{"compound": "L12 YIn₃", "method": "SevenNet-l3i5 (machine-learned potential)", "atomic volume [A^3/atom]": 25.2, "measured": "volume 24.33 Å³/atom (diffraction)"}
{"compound": "Rb2TlSb3", "space_group": "R3m", "method": "HSEsol", "ΔE_f [eV per atom]": -0.33}
{"compound": "W2FeCoP2", "space_group": "Pmc21", "method": "DFT (PBE)", "magnetic moment per atom [Bohr magnetons per atom]": 0.00}
{"compound": "aluminum oxide chloride", "space_group": "Pca2₁", "method": "r2SCAN meta-GGA", "ΔE_f [eV per atom]": -2.62, "measured": "AlOCl (orthorhombic): formation enthalpy -793.3 kJ/mol (298 K)"}
{"compound": "chromium diphosphide", "space_group": "C2/m", "method": "r2SCAN+rVV10", "atomic volume [A^3/atom]": 12.4}
{"compound": "VTe2", "space_group": "R3m", "system": "double counting: fixed, kelvin: 600", "method": "PBEsol+DMFT at 600 K with a fixed double counting", "percentage of magnetic-ion-derived states at the poorer edge of the DMFT gap E_g, reported as 0 if E_g is zero or set by a wide band [%]": 0.0}
{"compound": "yttrium oxide iodide", "space_group": "P4/nmm", "system": "ultrathin sheet, 2 layers", "method": "PBE+D3(BJ)", "cleavage energy E_cl [J m⁻²]": 0.30}
{"compound": "TlScTe₂", "space_group": "R3̄m", "method": "DFT (PBE)", "ρ [g/cm³]": 6.52, "decomposition energy (negative if stable) [meV atom⁻¹]": -45, "cohesive energy (E_coh) [eV per atom]": 3.67}
{"compound": "Sn₂SiSe₄", "space_group": "Pc", "method": "r2SCANh", "theoretical bandgap [eV]": 1.43}
{"compound": "MnV₄N₅", "space_group": "Cmcm", "method": "r2SCAN meta-GGA", "atomic volume [A^3/atom]": 8.6}
{"compound": "TaNbC", "space_group": "P3m1", "method": "r2SCAN meta-GGA", "electronic DOS in a window of about ±0.2 eV centered on the Fermi energy [states/eV per atom]": 0.246, "Hill shear modulus [GPa]": 134.0, "E_Hill [GPa]": 341.5, "single-crystal elastic constant C11 [GPa]": 460.9, "single-crystal elastic constant C12 [GPa]": 161.2, "single-crystal elastic constant C13 [GPa]": 133.8}
{"compound": "LiGaI₂", "space_group": "I4₁/amd", "method": "HSE06 hybrid DFT", "theoretical minimum direct band gap [eV]": 2.34}